First-principles data

Compound, Symmetry, Case, Method, Remark, Result, measured
hexagonal ordered W₀.₅Mo₀.₅Se₂, P6̄m2, holes, HSE06 with spin–orbit coupling, -, Seebeck coefficient α for a doping density of 1e+18/cm³ at 600 K 578 μV/K; Seebeck coefficient α for a doping density of 1e+19/cm³ at 600 K 381 μV/K; Seebeck coefficient α for a doping density of 1e+20/cm³ at 600 K 191 μV/K; Seebeck coefficient α for a doping density of 1e+21/cm³ at 600 K 58 μV/K, -
cubic AgIr₅S₈, F4̄3m, -, r2SCAN meta-GGA, -, imaginary part of the interband dielectric function at 3 eV 11; imaginary part of the interband dielectric function at 5 eV 8.2, -
tetragonal BaYMn₂O₅, P4/mmm, "neutral V_Mn, μ_Mn at the Mn-rich limit", r²SCAN+U, -, formation energy of the unrelaxed defect 5.22 eV; variation of the total magnetic moment 5.7 Bohr magnetons, -
rhombohedral Ta₅W₃, R32, uniaxial strain ∥ [0001]: +2%, CHGNet 0.3.0 (machine-learned potential), -, volume per atom 17.7 Å³/atom, -
orthorhombic Sr₅(BO₃)₃Br, C222₁, -, r2SCAN meta-GGA, -, index of refraction for a-polarized light 1.743; n_b 1.726; index of refraction for c-polarized light 1.729, -
triclinic C₁₅H₁₆AlN₃O, P1̄, -, r²SCAN+rVV10, -, CBM effective mass 4.20 m0, -
rhombohedral RbSmSe₂, R3̄m, -, r²SCAN and r²SCAN+rVV10, -, highest infrared-active longitudinal optical mode frequency 200 cm⁻¹, -
trigonal Zr₈Ga₄CN₃, P3̄m1, -, r2SCAN meta-GGA, -, electric field gradient (EFG) V_zz at carbon nuclei 0.28 ×10²¹ V/m²; η_Q(C) 0.00, -
tetragonal BaHo₂PdO₅, P4/mbm, "(101) surface plane, outermost layer Ho, subsurface O, from the bulk band edges", HSE06 hybrid DFT, 4f levels left out, CBM depth below vacuum 1.02 eV, -
rhombohedral CaGa₂As₂, R3̄m, n-type conduction, HSE06 with spin–orbit coupling, -, Seebeck coefficient α for a doping density of 1e+18/cm³ at 900 K -64 μV/K; Seebeck coefficient α for a doping density of 1e+19/cm³ at 900 K -335 μV/K; Seebeck coefficient α for a doping density of 1e+20/cm³ at 900 K -225 μV/K; Seebeck coefficient α for a doping density of 1e+21/cm³ at 900 K -104 μV/K, -
Pd3Au12In, P4/mmm, -, r2SCAN meta-GGA, -, plasma energy 6.15 eV; square root of the mean-square Fermi velocity 9.73 ×10⁵ m/s; ρ·λ 13.5 ×10⁻¹⁶ Ω m²; lowest Drude plasma frequency 5.88 eV; max. plasma freq. 6.29 eV; product of resistivity and electron mean free path along the most favourable axis 12.8 ×10⁻¹⁶ Ω m², -
Pd2Ag3Au, Cmmm, -, r2SCAN meta-GGA, -, rigidity modulus 37.4 GPa; Young's modulus E 103 GPa; ν 0.37; D_calc 12.3 g/cm^3; bulk modulus 135 GPa; universal anisotropy index (5G_V/G_R + K_V/K_R − 6) 1.3, -
orthorhombic NiPtCuSn, Pmmm, -, r2SCAN meta-GGA, -, n(Ni 3d) per atom summed over filled states 8.9; occupied Ni 3d band centre relative to E_F -1.76 eV; n(Pt 5d) per atom summed over filled states 9.1; occupied Pt 5d band centre relative to E_F -3.87 eV; n(Cu 3d) per atom summed over filled states 9.7; occupied Cu 3d band centre relative to E_F -3.16 eV, -
cubic K₃SbO₄, P4̄3n, -1.5% (001) biaxial strain, PET-OMat-S (machine-learned potential), -, strain energy 2.068 meV/atom; mean in-plane stress σ_∥ (positive = tensile) -1.066 GPa, -
monoclinic InTe₅, Cm, -, r²SCAN+rVV10, -, real part of the dielectric function at 633 nm -21; ε_2 at 633 nm 27, -
copper monochloride-IV, -, -, r2SCAN meta-GGA, -, "density-of-states mass of conduction electrons 0.28 m0; effective density of states in the conduction band at 300 K 3.7e+18 per cm³; energy distance from the lowest conduction band to the next 2.72 eV; effective mass of holes 3.2 m0; m*_DOS,h 7.6 m0; effective density of states in the valence band at 300 K 5.2e+20 per cm³", "CuCl (F-43m): hole mass = 2 m_e (from emission band temperature shift, exciton-electron collision emission)"
tetragonal CaNi₄As₂, P4₂/mnm, -, r2SCAN meta-GGA, -, mean Bader effective charge Q_B of Ca 1.36 e; mean Bader effective charge Q_B of Ni -0.02 e; mean Bader effective charge Q_B of As -0.63 e, -
rhombohedral caesium hexafluoroantimonate (CsSbF₆), R3̄, -, r2SCAN meta-GGA, -, Cs RMS displacement per axis at 0 K 0.051 Å; Sb RMS displacement per axis at 0 K 0.044 Å; F RMS displacement per axis at 0 K 0.079 Å, -
tetragonal Pd₄Au, I4/m, -, r2SCAN meta-GGA, -, volume per atom 15.4 Å³/atom, -
hexagonal BaMoSe₃, P6₃/mmc, -, r2SCAN meta-GGA, -, D_calc 5.940 g/cm^3; average nearest-neighbor distance 2.767 Å; a 7.087 Å; cell length c 6.044 Å; average of the 6 shortest interatomic distances from the Mo site 2.573 Å, -
monoclinic AgAs₂, P2₁/c, -, r2SCAN meta-GGA, -, stiffness matrix element C44 27.5 GPa; stiffness matrix element C55 31.6 GPa; stiffness matrix element C66 24.5 GPa; stiffness matrix element C15 1.3 GPa; stiffness matrix element C25 -4.7 GPa; stiffness matrix element C35 -15.4 GPa, -
monoclinic strontium dioxide (SrO₂), C2/c, -, HSE06 hybrid DFT, -, volume per atom 15.1 Å³/atom, SrO2 (I4/mmm): volume = 13.76 Å³/atom (diffraction)
rhombohedral Zr₃FeCo₈, R3m, -, r2SCAN meta-GGA, -, magnetization M 1.06 μB per atom, -
hexagonal SnMgSeTe, P6₃mc, -, r²SCAN+rVV10, -, hole effective mass (harmonic mean over directions) 0.465 m0, -
tetragonal Ru₄AlGe₃, P4/mmm, -, r2SCAN meta-GGA, -, bulk elastic modulus 231 GPa, -
Mg14MnTiO16, Pmmm, -, HSE06 hybrid DFT, -, calculated bandgap 1.62 eV, -
orthorhombic Nd₃NiGa₁₀, Pmmm, -, r2SCAN meta-GGA, -, ΔE_f -0.64 eV per atom, -
coulsonite (FeV₂O₄), -, -, optB88-vdW, -, spin moment of iron 3.09 Bohr magnetons; spin moment of vanadium 1.48 Bohr magnetons, "ordered moment = 0.85 μB (spinel, for V)"
monoclinic K₂GaYO₄, P2/m, -, DFT-LDA, doubtful, hole effective mass (harmonic mean over directions) 1.002 m0, -
tetragonal Cs₂PdBr₄Cl₂, I4/mmm, -, r²SCAN+rVV10, -, E_above_hull 3 meV/atom; cohesive energy of the solid 2.92 eV per atom; D_calc 4.47 g/cm^3, -
Ruddlesden–Popper BaLa₂In₂O₇, -, -, r2SCAN meta-GGA, -, bulk elastic modulus 135 GPa, -
Cmcm Pd₃Te₂(021) deposited on I4/mcm Ta₂Ni(211), -, -, r²SCAN+rVV10, -, work of separation 3.78 J/m²; minimum distance across the interface d_min 2.54 Å; CPD 0.50 eV, -